When K2ZnSe2 (space group Ibam) is calculated with r2SCAN+rVV10, the average volume per atom is 28.7 Å³/atom.

We ran RPBE on B2 ScCu (space group Pm-3m) and found that its average volume per atom is 17.9 Å³/atom. Experiment gives it a volume of 17.26 Å³/atom (diffraction).

We ran DFT (r2SCAN) on MoRu4Co3 (space group Cmm2) (under an applied pressure of 4.5 GPa) and found that its average volume per atom is 12.6 Å³/atom.

We ran DFT (r2SCAN) on ZrPdAl (space group Imma) and found that its average volume per atom is 17.0 Å³/atom.

When BaEu4La (space group P4/mmm) is calculated with HSEsol, the average volume per atom is 48.4 Å³/atom.

We ran DFT (PBEsol) on Ba2CuO3 (space group Immm) and found that its average volume per atom is 16.5 Å³/atom.

When PmLuSe3 (space group Cmcm) is calculated with r2SCAN+rVV10, the average volume per atom is 25.5 Å³/atom.

We ran MS-PBEl on In4AlP5 (space group Imm2) and found that its average volume per atom is 25.0 Å³/atom.